Calculated properties

crystal; symmetry; case; functional; remark; result; measured
(202̄1) GeHfOs surface; P6̄2m, No. 189; -; r²SCAN; -; specific surface energy 2.01 J/m²; -
SSeSn₂Te₂; P3m1, No. 156; -; r2SCAN+rVV10; doubtful: it relaxed to a cell whose proportions differ from the given one's by over 8%; softest optical mode frequency at q = 0 (negative if unstable) 24.49 cm-1; -
C4H9NO2Se; P-1; at 1.5 GPa; r2SCAN+D3(BJ); -; atomic volume 8.3 Å3/atom; -
FeMnO₁₂P₄; C2/c, No. 15; -; r2SCAN+U; -; "maximum spin moment within an atomic sphere 4.23 μB; energy difference E_non-AM − E_AM between the most stable non-altermagnetic and altermagnetic orders -2.9 meV per magnetic atom"; -
a-O-Hf (33.3 at.% Hf, balance O); -; C_O, mean value for the sites sampled; HSE; "this method missed its lab check; a learned potential made the glass; only 2 of 6 sites gave a value"; "vertical charge transition level above the VBM, charge 0 to -1 4.77 eV; energy separation from the vertical 0 → -1 level up to the conduction band edge 0.82 eV"; -
PtSSi; Pca2₁, No. 29; -; HSE; -; "computed smallest direct gap 2.41 eV; computed band gap including spin-orbit coupling 1.89 eV; crystallographic density D_x 8.79 g/cm3; energy above the lowest-energy combination of other phases -53 meV atom⁻¹"; -
LaMgY₂; P4/mmm, No. 123; -; r²SCAN; -; atomic volume 32.0 Å3/atom; -
AgCo₂Ti₃; P4/mmm, No. 123; -; r²SCAN; -; "mean Ti Bader volume 10.8 Å^3; mean Co Bader volume 16.9 Å^3; mean Ag Bader volume 21.6 Å^3"; -
Mg₄STe₃; Pmn2₁, No. 31; Al_Mg, 2a (0, 0.83, 0.45), allowed μ_i giving the lowest defect ΔH_f; r2SCAN+rVV10 with HSE06 band edges; -; formation energy with the Fermi level at midgap 0.05 eV; -
skutterudite Ir₂Sn₃Te₃; R3̄, No. 148; -; r2SCAN+rVV10; -; "minimum tin–iridium bond distance d_min 2.59 Å; minimum iridium–tellurium bond distance d_min 2.65 Å"; -
coloradoite (HgTe); -; [111] axis strained uniaxially by +1%; r2SCAN+rVV10; -; atomic volume 34.9 Å3/atom; unstrained HgTe (F-43m): volume 33.85 Å³/atom (diffraction)
InP/InAs0.25P0.75 on InP(001); -; -; HSE06 + SOC; -; "conduction band offset E_c(InAs₀.₂₅P₀.₇₅) − E_c(InP) -0.115 eV; valence band offset E_v(InP) − E_v(InAs₀.₂₅P₀.₇₅) -0.176 eV; computed band gap of InP 1.38 eV; computed band gap of InAs₀.₂₅P₀.₇₅ 1.09 eV"; -
La2NBr; R-3m; -; r2SCAN+rVV10; -; bulk modulus K 75 GPa; -
Cd₂OTe; I4̄2d, No. 122; -; r²SCAN; -; bulk modulus K 66 GPa; -
LaLiSn₂; Cmcm, No. 63; Lu_La, dopant: Lu, 12.5%; HSEsol; -; DOS within ~0.4 eV of E_F 0.228 states/eV per atom; -
Nb₁₂Pd₃Ta; Pmmm, No. 47; -; r²SCAN; -; "absorption cross section per unit volume of a small sphere in water from 400 to 700 nm 11 μm²/μm³; absorption cross section per unit volume of a small sphere in water from 700 to 1350 nm 2.8 μm²/μm³"; -